Simulation summary

| Formula | Symmetry | System | Method | Remark | Result | measured |
|---|---|---|---|---|---|---|
| BaCdBiH | P3m1 | - | r²SCAN | - | formation energy per atom -0.67 eV/atom | - |
| Mg₃HgS₄ | P4̄3m | - | PBEsol+D3(BJ) | without LO-TO splitting | maximum zone-center phonon frequency (no LO-TO splitting) 370 cm⁻¹ | - |
| LaGaOS₂ | Pbcm | electrons as charge carriers | r2SCAN + spin-orbit coupling | - | maximum power factor per unit relaxation time (PF/τ) at room temperature 3.7 ×10¹⁰ W/(m K² s); maximum power factor per unit relaxation time (PF/τ) at 600 K 9.0 ×10¹⁰ W/(m K² s); maximum power factor per unit relaxation time (PF/τ) at 900 K 13 ×10¹⁰ W/(m K² s) | - |
| LaTa₃O₉ | Pnma | substitutional Ti on the Ta site, 4a site (0, 0, 0), most favorable growth conditions for the defect | r2SCAN with HSE06 band edges | further charges may be stable | formation energy with the Fermi level at midgap 0.23 eV | - |
| C₁₀H₁₀Cl₂HgN₆O₂ | P1̄ | - | r2SCAN+rVV10 | - | computed direct band gap with SOC 2.48 eV | - |
| sodium hexachlorozirconate | R3̄ | two-dimensional (2D) nanosheet, N = 3 layers | MS-PBEl | doubtful | CBM effective mass 2.86 mₑ | - |
| neodymium monotelluride | Fm3̄m | treated as non-magnetic | r²SCAN | - | shear modulus 23.7 GPa; Young's modulus (Y) 63 GPa | - |
| Ti2TaPt | P42/mmc | - | r²SCAN | - | elastic constant C11 350 GPa; elastic constant C12 101 GPa; elastic constant C13 110 GPa; elastic constant C33 387 GPa; elastic constant C44 82.5 GPa; elastic constant C66 81.3 GPa | - |
| Al₂CS | P4̄m2 | substitutional Mg on the Al site, growth conditions giving the lowest defect formation energy | r2SCAN with HSE06 band edges | - | defect formation energy of the 0 charge state for EF at the valence band edge 2.56 eV; defect formation energy of the -1 charge state for EF at the valence band edge 3.62 eV | - |
| dibarium ferrite | Ama2 | - | r²SCAN | - | E(lowest non-FM order) − E(FM) -297 meV per magnetic atom | - |
| CaYCu₂Ge₂ | P3̄m1 | - | PET-OMat-S (machine-learned potential) | - | frequency of the lowest Γ-point optical mode (negative values denote imaginary frequencies) 55.79 cm⁻¹ | - |
| LiH₃O₂ | C2/m | (001) plane strained biaxially by +1.5%, remaining dimensions unchanged | LDA | doubtful | orientationally averaged effective hole mass (harmonic average) 2.901 mₑ | - |
| Be₁₃SnTe₁₄ | P3m1 | - | r2SCAN+rVV10 | - | bulk modulus B0 58 GPa | - |
| Zn2SeTe | P3m1 | at 0.5 GPa | r²SCAN | without LO-TO splitting | maximum zone-center phonon frequency (no LO-TO splitting) 234 cm⁻¹ | - |
| ZnMnGeO₄ | Pnma | - | r2SCAN+U | - | computed lowest direct bandgap 1.84 eV | - |
| 3R-MoSSe | R3m | at 6 GPa | GFN1-xTB (tight binding) | doubtful: it relaxed to a cell whose proportions differ from the given one's by over 8% | frequency of the lowest Γ-point optical mode (negative values denote imaginary frequencies) 183.2 cm⁻¹ | - |
| K2PdVSe4 | Fddd | - | r2SCAN+rVV10 | - | ε′(633 nm) 6.5; dielectric loss factor ε″ at 633 nm wavelength 6.6 | - |
| gadolinium vanadate | I4₁/a | - | r²SCAN | - | average linear thermal expansivity at room temperature 6.8 10⁻⁶/K; average linear CTE (300–1000 K) 7.9 10⁻⁶/K; fully quasi-harmonic thermal expansion coefficient at room temperature 7.0 10⁻⁶/K; Grüneisen parameter γ at room temperature 1.19; thermal pressure coefficient γV at room temperature 3.0 MPa/K; zero-point volume expansion 0.58 % of volume | GdVO4 (I41/amd): linear thermal expansion coefficient = 6.06 10⁻⁶/K (303 to 1173 K, high-temperature powder XRD) |
| In₂AlAsSe₃ | Cm | mobile holes (h⁺) | r2SCAN + spin-orbit coupling | The undoped crystal's own electrons and holes change the coefficient by 10 μV/K or more up to 10¹⁸ per cm³ at 900 K, and the second set's often at heavier doping and lower temperature too. Those values hang on the gap, and on giving electrons and holes the same relaxation time. r2SCAN usually makes a gap too narrow. HSE06 gives these bands a gap of 1.36 eV | maximum power factor per unit relaxation time (PF/τ) at room temperature 12 ×10¹⁰ W/(m K² s); maximum power factor per unit relaxation time (PF/τ) at 600 K 21 ×10¹⁰ W/(m K² s); maximum power factor per unit relaxation time (PF/τ) at 900 K 27 ×10¹⁰ W/(m K² s) | - |
| CoPd₂ZrO₆ | Cm | - | r2SCAN+U | - | volume per atom 11.5 A^3/atom | - |
| Rb₂HgZnF₆ | Fm3̄m | - | PBEsol | - | mean clamped-ion dielectric constant 2.814; directionally averaged long-wavelength refractive index 1.678; birefringence n∥ − n⊥ relative to the optic axis 0.000 | - |
| Cs₂Te₃ | Cmc2₁ | missing Cs atom, 4a site (0, 0.08, 0), most favorable growth conditions for the defect | r2SCAN+rVV10 with HSE06 band edges | - | formation energy with the Fermi level at midgap 0.99 eV | - |
| Pb (111) deposited on NbSi₂ (0001) | - | - | r2SCAN+rVV10 | - | ideal work of separation (W_sep) 1.70 J m-2; work of adhesion (lesser of the work of separation and twice the metal surface energy) 0.93 J m-2; contact angle θ 0 deg; interface distance d_int 2.48 angstrom | - |
| Ca₂EuCu₂O₄Cl₂ | I4/mmm | - | r2SCAN+U | - | electric field gradient Vzz at Ca 0.31 ×10²¹ V/m²; calcium electric field gradient (EFG) asymmetry parameter 0.08; absolute value of the nuclear quadrupole coupling constant of calcium 0.304 MHz; highest nuclear quadrupole resonance frequency of calcium 0.065 MHz; electric field gradient Vzz at Cu 1.60 ×10²¹ V/m²; copper electric field gradient (EFG) asymmetry parameter 0.13 | - |